Computed values

We ran DFT (r2SCAN) on orthorhombic CaPtCd₂ (Pnma, no. 62) and found that its formation energy is -0.62 eV atom⁻¹.

When monoclinic Rb₆Cd₈O₁₁ (C2/c, no. 15) is calculated with DFT (r2SCAN), the ρ is 5.56 g/cm3, the E_hull (compound itself excluded from the hull) is 13 meV per atom and the cohesive energy of the solid is 3.01 eV atom⁻¹.

We ran PBEsol on Si: silicon with 1 B added and 3 Si removed, in charge state −1, structure 98e11b and found that its energy relative to the starting structure is -0.93 eV.

We ran PET-OMat-S+D3(BJ) (machine-learned potential) on tetragonal LaPS₄ (I4̄, no. 82) (remark: doubtful: the cell is unstable against strain in DFT) and found that its elastic tensor component C11 is 57.64 GPa, its elastic tensor component C12 is 97.73 GPa, its elastic tensor component C13 is 31.24 GPa, its elastic tensor component C33 is 41.25 GPa and its elastic tensor component C44 is 20.84 GPa.

We ran DFT (r2SCAN) on monoclinic Mg₂NbN₃ (C2/c, no. 15) and found that its volume is 10.3 Å³/atom.

We ran DFT (r2SCAN) on trigonal Sc₂PCl₂ (P3̄m1, no. 164) and found that its phonon-limited resistivity at room temperature along the most conductive direction (r2SCAN) is 18.14 micro-ohm cm, its r2SCAN electrical resistivity anisotropy ratio (max/min) is 107.88, its phonon-limited resistivity at 77 K from the Ziman formula (r2SCAN) is 2.85 micro-ohm cm, its temperature coefficient of resistivity (TCR) due to electron-phonon scattering at room temperature, calculated with r2SCAN is 0.391 % per K, its electron transport lifetime τ_tr at room temperature (Drude model, r2SCAN) is 16.2 fs and its plasma energy ħω_p (r2SCAN) is 3.34 eV.

We ran DFT (PBEsol) on Cd2ZnS3 (I-4m2) (remark: without LO-TO splitting) and found that its top zone-centre optical mode is 304 cm-1.

When orthorhombic Fe₂Co₃ (Pnma, no. 62) is calculated with DFT (PBE), the ρ is 8.40 g/cm3, the E_hull (compound itself excluded from the hull) is 28 meV per atom, the cohesive energy of the solid is 5.00 eV atom⁻¹ and the DOS at E_F is 0.81 per eV per atom.

We ran HSEsol on orthorhombic CuSe₃Br (Pmna, no. 53) and found that its net spin moment is 0.00 μB/atom.

We ran rev-vdW-DF2 on GeBrCl (C2/m) and found that its volume is 28.4 Å³/atom.

When V4MoO13 (P1) is calculated with DFT (r2SCAN), the low-frequency dielectric constant is 22.0.

We ran HSE06+D3 on monoclinic SbF₃ (C2/c, no. 15) and found that its formation energy is -2.31 eV atom⁻¹. In experiments on SbF3 (orthorhombic, Ama2), the formation enthalpy is -915.5 kJ/mol (298 K).

When hexagonal YGa₂ (P6/mmm, no. 191) is calculated with DFT (PBEsol), the Debye temperature from elastic wave velocities is 370.8 K.

We ran DFT (PBEsol) on cubic KTaO₃ (Pm3̄m, no. 221) (at 10 gigapascals) (remark: doubtful) and found that its reciprocal of the direction-averaged inverse hole effective mass is 1.397 m_0.

We ran r2SCAN+rVV10 on monoclinic LiWO₃(OH)·H₂O (Pc, no. 7) and found that its net spin moment is 0.00 μB/atom.

We ran hybrid DFT (HSE06) on cubic Na₂MgF₄ (Fd3̄m, no. 227) and found that its calculated band-gap energy is 8.64 eV.

When GeNH (P-43m) is calculated with r2SCAN+D4, the net spin moment is 0.00 μB/atom.

We ran hybrid DFT (HSE06) on Hg2AuS2F (P21) and found that its calculated minimum direct band gap is 2.99 eV.

When Ca3Y5As4 (R-3m) (no spin) is calculated with DFT (r2SCAN), the formation energy is -1.16 eV atom⁻¹.

We ran DFT-LDA on BaS3 (P-421m) and found that its reciprocal of the direction-averaged inverse hole effective mass is 0.727 m_0.

We ran DFT (r2SCAN) on monoclinic RbNaCd₃O₄ (Cm, no. 8) and found that its ρ is 5.52 g/cm3 and its cohesive energy of the solid is 3.10 eV atom⁻¹.

When orthorhombic RbPdCrF₆ (Imma, no. 74) is calculated with r2SCAN+U fit to orders, the magnon bandwidth from energy mapping is 34 meV, the paramagnetic Curie temperature θ_p by total-energy mapping of magnetic orders is -159 K and the spin wave stiffness coefficient from exchange constants fitted to spin configurations is 173 meV Å².

We ran DFT (r2SCAN) on tetragonal Li₄PdCd₃ (I4/mmm, no. 139) and found that its volume is 16.3 Å³/atom.

When rhombohedral Sn₄As₃ (R3̄m, no. 166) is calculated with anisotropic Eliashberg theory in r2SCAN, the anisotropic Eliashberg T_c (r2SCAN) is 1.0 K. In the lab, it shows a superconducting temperature of 1.2 K (laitakarite type).

When ζ′-Au₅Sn is calculated with DFT (r2SCAN), the formation energy is -0.01 eV atom⁻¹. In the lab, Au5Sn (R32) shows a formation enthalpy of -34.8 kJ/mol (ζ′, hcp).

When LiNiO2 (Pmmn) is calculated with r2SCAN+U, the largest atomic magnetic moment is 0.92 Bohr magnetons, the μ_0M_s is 0.00 T and the magnetic energy difference ΔE = E_other − E_FM (lowest-energy other order) is -86 meV per magnetic atom.

When β-K₂Te₂ is calculated with r2SCAN+rVV10, the volume is 40.6 Å³/atom. Experimentally, it has a volume of 42.70 Å³/atom (diffraction).

We ran r2SCAN+rVV10 on Lu2(CN2)3 (R32) and found that its ρ is 4.74 g/cm3, its E_hull (compound itself excluded from the hull) is 54 meV per atom and its cohesive energy of the solid is 6.44 eV atom⁻¹.

We ran DFT (PBEsol) on hexagonal LaCu₂ (P6/mmm, no. 191) (at 2.5 gigapascals) (remark: doubtful) and found that its room-temperature resistivity is 18.8 micro-ohm cm.

We ran hybrid DFT (HSE06) on rhombohedral Be₂(BO₃)(HF₂) (R32, no. 155) and found that its calculated band-gap energy is 7.98 eV.

When cubic Ba₂CePtO₆ (Fm3̄m, no. 225) is calculated with DFT (r2SCAN), the calculated band-gap energy is 1.63 eV.

When monoclinic Ba₂TaN₃ (C2/c, no. 15) is calculated with DFT (r2SCAN), the volume is 20.3 Å³/atom.